compound; symmetry; observed; theory; remark; result
orthorhombic Sr₄GaRuO₈; Cmmm; -; DFT-r2SCAN; -; "ω_max 788 cm-1; phonon band centre 295 cm-1; ΘD from the first moment of the phonon DOS 566 K; width of the widest forbidden frequency range between phonon bands 0 cm-1; ZPVE 54.9 meV/atom; constant-volume specific heat (Cv, 298 K) 0.443 J/g·K"
defect chalcopyrite HgIn2Te4; I-4; -; r2SCAN+rVV10; -; "ω_max 184 cm-1; ωLO,max at Γ 184 cm-1; phonon band centre 100 cm-1; ΘD from the first moment of the phonon DOS 192 K; width of the widest forbidden frequency range between phonon bands 14 cm-1; ZPVE 18.6 meV/atom"
hexagonal YAl₃C₃; P6₃/mmc; -; DFT-r2SCAN; "has imaginary modes; may be too low, without LO-TO splitting"; ω_max 861 cm-1
cubic Ga₃AlN₄; P4̄3m; -; DFT-r2SCAN; -; "ω_max 792 cm-1; ωLO,max at Γ 792 cm-1; phonon band centre 449 cm-1; ΘD from the first moment of the phonon DOS 861 K; width of the widest forbidden frequency range between phonon bands 138 cm-1; ZPVE 83.5 meV/atom"
monoclinic CrVS₃; P2₁/m; -; DFT-r2SCAN; -; "ω_max 426 cm-1; ωLO,max at Γ 419 cm-1; phonon band centre 251 cm-1; ΘD from the first moment of the phonon DOS 482 K; width of the widest forbidden frequency range between phonon bands 0 cm-1; ZPVE 46.7 meV/atom"
monoclinic BaAgAuSnSe₄; C2; -; r2SCAN+rVV10; -; "ω_max 248 cm-1; ωLO,max at Γ 248 cm-1; phonon band centre 114 cm-1; ΘD from the first moment of the phonon DOS 218 K; width of the widest forbidden frequency range between phonon bands 31 cm-1; ZPVE 21.2 meV/atom"
BPS4; I222; -; r2SCAN+rVV10; -; "ω_max 747 cm-1; ωLO,max at Γ 747 cm-1; phonon band centre 345 cm-1; ΘD from the first moment of the phonon DOS 661 K; width of the widest forbidden frequency range between phonon bands 53 cm-1; ZPVE 64.1 meV/atom"
monoclinic CuPtWO₆; Pc; -; DFT-r2SCAN; -; "ω_max 878 cm-1; ωLO,max at Γ 877 cm-1; phonon band centre 382 cm-1; ΘD from the first moment of the phonon DOS 732 K; width of the widest forbidden frequency range between phonon bands 63 cm-1; ZPVE 71.0 meV/atom"
BeGeAsP; I212121; -; DFT-r2SCAN; -; "ω_max 581 cm-1; ωLO,max at Γ 581 cm-1; phonon band centre 300 cm-1; ΘD from the first moment of the phonon DOS 575 K; width of the widest forbidden frequency range between phonon bands 114 cm-1; ZPVE 55.7 meV/atom"
orthorhombic BaCuO₂; Cmcm; -; DFT-r2SCAN; -; "ω_max 548 cm-1; ωLO,max at Γ 537 cm-1; phonon band centre 252 cm-1; ΘD from the first moment of the phonon DOS 484 K; width of the widest forbidden frequency range between phonon bands 0 cm-1; ZPVE 46.9 meV/atom"
tetragonal PdSe; P4₂/m; -; DFT-r2SCAN; may be too low, without LO-TO splitting; ω_max 260 cm-1
Ca3Al2N4; Pnna; -; DFT-r2SCAN; -; "ω_max 797 cm-1; ωLO,max at Γ 797 cm-1; phonon band centre 379 cm-1; ΘD from the first moment of the phonon DOS 727 K; width of the widest forbidden frequency range between phonon bands 0 cm-1; ZPVE 70.5 meV/atom"
rhombohedral SrTi₄(PO₄)₆; R3̄; -; DFT-r2SCAN; -; "ω_max 1236 cm-1; ωLO,max at Γ 1236 cm-1; phonon band centre 499 cm-1; ΘD from the first moment of the phonon DOS 957 K; width of the widest forbidden frequency range between phonon bands 296 cm-1; ZPVE 92.7 meV/atom"
BZT (Ba₃ZnTa₂O₉); -; Debye temperature = 339 K (polycrystal, calorimetric, T^3 fit of the heat capacity); DFT-r2SCAN; -; "ω_max 823 cm-1; ωLO,max at Γ 813 cm-1; phonon band centre 296 cm-1; ΘD from the first moment of the phonon DOS 568 K; width of the widest forbidden frequency range between phonon bands 62 cm-1; ZPVE 55.1 meV/atom"
trigonal Mg₂ZnSb₂; P3m1; -; DFT-r2SCAN; may be too low, without LO-TO splitting; ω_max 277 cm-1
orthorhombic CuMgPu₂O₈; Cmmm; -; DFT-r2SCAN; "has imaginary modes; may be too low, without LO-TO splitting"; ω_max 741 cm-1